ZnAs (Pbca, 16 atoms per cell, 300 K, diffraction) | lab-measured | unit cell volume 311.9 Å³, or 19.49 Å³ per atom
AgLa3SnSe7 (hexagonal, P63, 24 atoms per cell, single crystal) | lab-measured | unit cell volume 631.5 Å³, or 26.31 Å³ per atom
ThSi2 (Si2Th type, tetragonal, I41/amd, Z = 4) | lab-measured | unit cell volume 246.5 Å³, or 20.54 Å³ per atom
YbAgSn (P-6m2, Z = 3, diffraction) | lab-measured | unit cell volume 216.2 Å³, or 24.03 Å³ per atom